DFT results

According to HSE06, WMo$_8$ in I4/mmm, #139 (+3.6% (100) biaxial strain, out-of-plane dimension fixed) has a theoretical band-gap energy of 0.0 eV.
According to HSE06, Sr$_2$BiNiO$_6$ in P2$_1$/c, #14 has a theoretical band-gap energy of 0.7 eV.
At the GW (G0W0@r2SCAN) level, AlNbO$_4$ (aluminium niobate) in Cmcm, #63 (same cell size and shape as AlVO$_4$) shows a theoretical band-gap energy of 5.8 eV.
At the sX-LDA level, PbS (lead sulphide) in Amm2, #38 shows a theoretical band-gap energy of 0.3 eV. In experiments on PbS (Fm-3m), the band gap is 0.42 eV (300 K).
According to HSE06, a substitutionally disordered alloy of Bi$_2$Fe$_{2.5}$Al$_{1.5}$O$_9$ in Pbam, #55 has a theoretical band-gap energy of 3.8 eV.
At the r2SCAN+U level, Co$_2$PaUO$_8$ in I$\bar{4}$m2, #119 shows a theoretical band-gap energy of 1.1 eV.
At the B3LYP level, LiCaAlF6 in P-31c shows a theoretical band-gap energy of 10.2 eV. In experiments on it, the optical gap is 10.7 eV (optical absorption edge).
At the HSE06 level, K$_3$Nd$_2$AcTe$_6$ in C2/m, #12 (remark: 4f levels left out) shows a theoretical band-gap energy of 2.1 eV.
At the HSE06 level, Cd$_2$InAsS$_2$ in Cmc2$_1$, #36 shows a theoretical band-gap energy of 1.5 eV.
According to HSE06, In$_3$PAs$_2$ in P3m1, #156 (same cell size and shape as In$_3$PSb$_2$) has a theoretical band-gap energy of 0.0 eV. When unstrained In3PAs2 (alloy, F-43m) is measured, the band gap is 0.7 eV (0 K, transmission edge and photoluminescence).
At the HSE06 level, Bi$_4$MgO$_9$ in P2/c, #13 shows a theoretical band-gap energy of 2.6 eV.
At the DD-PBE0 level, KRbSiF$_2$Cl$_4$ in Cm, #8 shows a theoretical band-gap energy of 8.2 eV.
According to r2SCAN+rVV10, BiCu$_3$O$_4$ in P2$_1$/m, #11 has a theoretical band-gap energy of 0.7 eV.
According to HSE06, ZrNiCuAl in F$\bar{4}$3m, #216 (+0.75% biaxial strain parallel to (001)) has a theoretical band-gap energy of 0.0 eV.
At the LDA (VWN) level, ordered Hf$_{0.5}$Zr$_{0.5}$Ni$_2$B$_2$ in Cmmm, #65 shows a theoretical band-gap energy of 0.0 eV.
According to HSEsol, a (110)-oriented slab of Fe$_4$Ge (ca. 9 Å thick, outermost iron exchanged for osmium) has a theoretical band-gap energy of 0.0 eV.
According to TM, MnPd2Li in Fm-3m (on the lattice of MnPd2Ga) has a theoretical band-gap energy of 0.0 eV.
According to HSE06, YCmO$_4$ in R$\bar{3}$m, #166 has a theoretical band-gap energy of 0.0 eV.
At the HSE06 level, dicesium uranium hexachloride in #164 shows a theoretical band-gap energy of 3.2 eV. Experiment gives it an optical gap of 3.17 eV (single crystal, UV absorption at 200-400 nm).
At the SCAN level, Al$_4$SnSb$_2$Se in I$\bar{4}$2m, #121 (same cell size and shape as Ga$_4$SnSb$_2$Se) shows a theoretical band-gap energy of 1.2 eV.
At the HSE06 level, anhydrite (calcium sulphate) (+1.6% [100] uniaxial strain) shows a theoretical band-gap energy of 8.0 eV.
At the r2SCAN level, YCr$_4$Al$_8$ in I4/mmm, #139 shows a theoretical band-gap energy of 0.0 eV.
According to PBEsol, LiCu$_2$AgZrSe$_4$ in P$\bar{4}$2m, #111 (under +4.5% shear between [001] and [100]) has a theoretical band-gap energy of 1.3 eV.
According to HSE06, Ba2PaZrO6 in P4/mmm has a theoretical band-gap energy of 0.0 eV.